DFT-r2SCAN run on Pb5HgS6 (space group C2/m), +1.6% biaxial strain in the (001) plane finished: cell volume per atom = 26.2 Å³/atom
DFT-r2SCAN run on ScPtZn2 (space group Fm-3m) finished: cell volume per atom = 15.2 Å³/atom
DFT-HSE06 run on cubic titanium disulfide (space group Fd-3m), biaxial ε∥ = -2.25%, (110) plane finished: cell volume per atom = 18.9 Å³/atom; vs expt.: unstrained TiS2 (C2/m): volume 39.12 Å³/atom (diffraction)
DFT-PBEsol run on BaNi2Cd (space group R-3m) finished: cell volume per atom = 22.1 Å³/atom
DFT-r2SCAN run on TaNi12Ge3 (space group P4/mmm) finished: cell volume per atom = 11.3 Å³/atom
DFT-r2SCAN run on Cr4Fe2AlGa (space group Pmmm), 1 + 1 superlattice finished: cell volume per atom = 11.4 Å³/atom
DFT-HSE06 run on HfZn3 (space group I4/mmm) finished: cell volume per atom = 16.2 Å³/atom
DFT-r2SCAN run on Mg2ZnSe2Te (space group I-4m2) finished: cell volume per atom = 27.3 Å³/atom